Compound; Symmetry; System; Theory; Remark; Result; lab value
Rb₂Zn₃(SeO₃)₄; P2₁/c; -; PBE+D3; -; volume per atom 17.6 Å³/atom; volume 17.32 Å³/atom (293 K, diffraction)
amorphous 38.6Nb₂O₅·12.9Ta₂O₅·18.2TiO₂·30.3TeO₂; -; -; r2SCAN+rVV10; "a learned potential made the glass; this method failed its lab check; its conductivities tend to be low"; "κAF at 100 K 0.363 W/m·K; κAF at 150 K 0.496 W/m·K; κAF at 200 K 0.590 W/m·K; κAF at 250 K 0.658 W/m·K; κAF at 400 K 0.772 W/m·K; κAF at 500 K 0.809 W/m·K"; -
Ni₆Zn₅Al; P2/m; -; DFT-r2SCAN; -; "zz component of the Al electric-field-gradient tensor in its principal axis system -0.67 ×10²¹ V/m²; (Vxx − Vyy)/Vzz at the Al site 0.23; size of the Al NMR quadrupolar coupling CQ 2.38 MHz; highest zero-field quadrupole resonance frequency of the Al nuclei 0.706 MHz"; -
PdCoNi₆; Pmm2; -; MACE-MPA-0 (machine-learned potential); -; volume per atom 11.5 Å³/atom; -
ordered Sn₀.₅Ge₀.₅S; Pmc2₁; -; r2SCAN+rVV10; -; "vibrational free energy at 50 K 29 meV atom⁻¹; vibrational free energy at 100 K 24 meV atom⁻¹; vibrational free energy at 200 K 3 meV atom⁻¹; vibrational free energy at 298 K -29 meV atom⁻¹; vibrational free energy at 600 K -172 meV atom⁻¹; vibrational free energy at 1000 K -419 meV atom⁻¹"; -
SiCO₄(1 0 1) surface; I-4; -; DFT-r2SCAN; -; specific surface energy 1.05 J/m^2; -
ordered Sr₃In₀.₅Ga₀.₅; I4/mmm; -; DFT-r2SCAN; -; "saturation magnetisation μ_0M_s 0.018 T; DOS spin polarization at EF 22 %"; -
B2 PdCu; Pm-3m; at 4 GPa; DFT (LDA); -; calculated band gap 0.00 eV; PdCu (Pm-3m) at ambient pressure: band gap 0 eV (metallic, no gap)
U₄Tc₇Ge₆; Im-3m; -; DFT-r2SCAN; -; magnetic moment per atom 0.16 μB/atom; -
Na2LiPuCl6; R3; -; r2SCAN+rVV10; -; magnetic moment per atom 0.50 μB/atom; -
Ba₂BiCoO₅; Cmc2₁; -; DFT-r2SCAN; -; magnetic ordering temperature in the mean-field approximation 388 K; -
Ca₅Pd₄Zn; P4/mmm; -; DFT-r2SCAN; -; "imaginary part of the interband dielectric function at 3 eV 4.1; imaginary part of the interband dielectric function at 5 eV 3.6"; -
platinum disulfide; R-3m; T = 600 K; r2SCAN+rVV10; -; "a-axis κph within one 100 nm crystallite 28 W/m·K; single-grain lattice thermal conductivity κl (b axis, 100 nm grain) 28 W/m·K; κL along c in a single 100 nm grain 0.48 W/m·K"; -
Sc4In2O9; P-3c1; -; DFT-r2SCAN; -; "shortest Sc–O bond length 2.06 Å; shortest In–O bond length 2.13 Å"; -
monazite-type bismuth phosphate; -; temperature: 300; Boltzmann equation in the hybrid HSE06; -; "mean phonon thermal conductivity at room temperature from Boltzmann transport with the HSE06 hybrid functional 1.22 W/m·K; smallest principal value of the HSE06 BTE lattice thermal conductivity tensor at room temperature 1.02 W/m·K; κph anisotropy ratio (max/min, 300 K, HSE06-BTE) 1.49; phonon ⟨Γ/ω⟩ at room temperature (HSE06, BTE) 5.56 %; coherence (tunnelling) conductivity normalised to total κL at room temperature (HSE06 + BTE) 36.65 %"; -
TaSe₃(10-1)/SrF₂(111) interface; -; -; r2SCAN+rVV10; -; "shortest film–substrate distance 3.13 Å; interfacial dipole -0.13 eV"; -
LaAuOTe; Cmme; -; DFT-r2SCAN; -; "modulus of elasticity in shear 31.1 GPa; Young's modulus E 81.5 GPa; transverse contraction ratio 0.31; crystal density 8.58 g/cm3; bulk modulus −V(∂P/∂V) 71.1 GPa; elastic anisotropy index Aᵁ 0.79"; -
PH₂F₃; Cmcm; at a pressure of 0.5 GPa; RS-DDH; -; calculated smallest direct gap 11.65 eV; -
Nd₂AlO₃N; I4mm; -; DFT-r2SCAN; -; "high-frequency dielectric constant 5.43; ε_ion 21.9; real part of the refractive index 2.33; refractive index anisotropy (Δn) 0.036; below-gap reflectance 0.160; electronic part of the polarisability (αel) 12.3 Å³ per formula unit"; -
PbGa2ZrCl8; P2/m; -; r2SCAN+rVV10; -; "E_hull 100 meV atom⁻¹; cohesive energy Ec 3.62 eV atom⁻¹; crystal density 3.38 g/cm3; formation enthalpy with spin-orbit coupling -1.454 eV atom⁻¹"; -
Ca₂Pt₄ZnSi₃; P-4m2; -; DFT-r2SCAN; -; "spectral reflectance R(λ) at 450 nm 48 %; spectral reflectance R(λ) at 550 nm 55 %; spectral reflectance R(λ) at 633 nm 63 %; spectral reflectance R(λ) at 650 nm 64 %"; -
GdTaO4; P2/c; at 300 K; DFT-r2SCAN; -; "κph 7.0 W/m·K; lattice thermal conductivity κ_pure of isotopically pure material 7.1 W/m·K; phonon thermal conductivity for a grain size of 100 nm 4.7 W/m·K; phonon thermal diffusivity Dph 2.8 mm²/s; isochoric heat capacity per unit volume 2.52 MJ/(m³ K); heat-capacity-weighted mean anharmonic linewidth relative to frequency (%) 1.8"; -
Na2ZnF5; Immm; -; DFT-r2SCAN; -; "absorption cross section per unit volume of a small sphere in water from 400 to 700 nm 11 μm²/μm³; absorption cross section per unit volume of a small sphere in water from 700 to 1350 nm 22 μm²/μm³"; -
C14H15NO3S; P21; -; r2SCAN+rVV10; -; "average C Bader charge 0.06 e; average H Bader charge 0.09 e; average O Bader charge -1.32 e; average N Bader charge -1.42 e; average S Bader charge 3.16 e"; -